Simulation summary

crystal & symmetry & case & theory & remark & result & expt. \\
\hline
hexagonal molybdenum phosphide & - & (10-10) biaxial strain, ε = +3% & PET-OMat-S (machine-learned potential) & without LO-TO splitting & ω_max(Γ) 375 cm^-1 & unstrained MoP (P-6m2): highest zone-centre phonon = 409 cm⁻¹ (single crystal, Raman at room temperature) \\
Tl2HfF6 & Fm-3m & - & r²SCAN, of the electrons alone, at long wavelengths & - & optical refractive index 1.633; birefringence Δn 0.000 & - \\